First-principles data

Compound, Space group, System, Theory, Remark, Net moment [μB/atom], lab value
XA-type Fe2CoSi, -, +0.75% biaxial strain parallel to (001), SCAN+rVV10, -, 1.3, "unstrained Fe2CoSi (F-43m): saturation moment per atom 1.3 μB (polycrystal, 1.8 K, SQUID magnetometry)"
orthorhombic MnFeGa, #62, -, r²SCAN, -, 1.9, -
cubic Fr2TlCrF6, #225, -, r2SCAN+U, -, 0.3, -
cubic Eu3InO, #221, -, r2SCAN+rVV10, the magnetic order is undecided, 4.3, -
tetragonal Pt5NiAg4, #123, -, AM05, -, 0.1, -
tetragonal NiPt6Sn, #123, -, r²SCAN, -, 0.0, -
Mn2Fe3Co2, -, "(110) film, about 11 Å thick (on the ordered crystal's own axes)", WC, -, 1.9, -
rhombohedral Ta6Co6Be, #166, -, r²SCAN, -, 0.0, -